First-principles data

1. W in Im-3m, +1% biaxial strain in the (111) plane: DFT-r2SCAN phonon-limited resistivity at 300 K 5.3 μΩ cm; vs experiment: unstrained W (Im-3m): resistivity = 5.5 μΩ cm (293 K)
2. PdAu intermetallic in R3̄m, No. 166: DFT-r2SCAN phonon-limited resistivity at 300 K 3.9 μΩ cm; vs experiment: PdAu (alloy, Fm-3m): resistivity = 23.53 μΩ cm (293 K, recommended value from a critical evaluation of measurements)
3. hcp elemental magnesium in P6₃/mmc, No. 194, +1% (0001) biaxial strain: DFT-PBEsol phonon-limited resistivity at 300 K 4.0 μΩ cm; vs experiment: unstrained Mg (P63/mmc): resistivity = 4.46 μΩ cm (298 K, 99.80% pure)
4. bcc vanadium metal, 12 GPa: DFT-PBEsol (remark: doubtful) phonon-limited resistivity at 300 K 19.8 μΩ cm; vs experiment: V (Im-3m) at ambient pressure: resistivity = 20 μΩ cm (293 K)
5. PtCoO2 in R-3m: DFT-PBEsol (remark: doubtful) phonon-limited resistivity at 300 K 3.9 μΩ cm; vs experiment: resistivity = 1.82 μΩ cm (in the basal plane, 295 K, ion-beam-patterned bars)
6. gamma-CuTi-type TiAg: DFT-PBEsol phonon-limited resistivity at 300 K 10.5 μΩ cm
7. strontium calcium nickel phosphide (SrCaNi₂P₂) in P6₃/mmc, No. 194: DFT-r2SCAN phonon-limited resistivity at 300 K 18.1 μΩ cm
8. TaTiGe₂Si₂ in F222, No. 22: DFT-PBEsol phonon-limited resistivity at 300 K 14.8 μΩ cm
9. L10 titanium monoaluminide: DFT-PBEsol phonon-limited resistivity at 300 K 19.8 μΩ cm; vs experiment: TiAl (phase not stated): resistivity = 48.5 μΩ cm (fused sample)
10. hafnium titanium carbide (HfTi₂C₃) in I4/mmm, No. 139: DFT-PBEsol phonon-limited resistivity at 300 K 20.0 μΩ cm
11. anti-NiAs-type niobium(III) nitride, +1% (0001) biaxial strain: DFT-PBEsol phonon-limited resistivity at 300 K 15.0 μΩ cm; vs experiment: unstrained NbN (phase not stated): resistivity = 58 μΩ cm
12. tungsten beryllium boride (WBeB) in P6̄m2, No. 187: DFT-r2SCAN phonon-limited resistivity at 300 K 8.2 μΩ cm
13. Ti₂NbCN₂ in P3m1, No. 156: DFT-PBEsol phonon-limited resistivity at 300 K 23.5 μΩ cm
14. lanthanum iridium iodide (La₂IrI) in P6₃/mmc, No. 194: DFT-PBEsol phonon-limited resistivity at 300 K 46.4 μΩ cm
15. BaSrPd₄ intermetallic in F4̄3m, No. 216: DFT-r2SCAN phonon-limited resistivity at 300 K 26.9 μΩ cm
16. WMo intermetallic in P2₁/m, No. 11: DFT-PBEsol phonon-limited resistivity at 300 K 5.3 μΩ cm
17. rock-salt tantalum(IV) carbide in Fm3̄m, No. 225: DFT-r2SCAN phonon-limited resistivity at 300 K 19.8 μΩ cm; vs experiment: resistivity = 30 μΩ cm (fcc, 293 K)
18. L12 LuAl₃: DFT-PBEsol (remark: doubtful) phonon-limited resistivity at 300 K 7.3 μΩ cm
19. BaPdGa3 in Cmcm: DFT-r2SCAN phonon-limited resistivity at 300 K 28.1 μΩ cm
20. WMoC in R3m: DFT-PBEsol phonon-limited resistivity at 300 K 12.1 μΩ cm
21. face-centered cubic metallic silver, -1% (001) biaxial strain: DFT-r2SCAN phonon-limited resistivity at 300 K 1.8 μΩ cm; vs experiment: unstrained Ag (Fm-3m): resistivity = 1.6 μΩ cm (300 K)
22. hexagonal rhenium diboride: DFT-r2SCAN phonon-limited resistivity at 300 K 6.1 μΩ cm
23. L12 ScGa₃ in Pm3̄m, No. 221, same cell size and shape as ScAl₃: DFT-PBEsol phonon-limited resistivity at 300 K 12.9 μΩ cm
24. Nb₂WCN₂ in P6̄m2, No. 187: DFT-PBEsol phonon-limited resistivity at 300 K 36.0 μΩ cm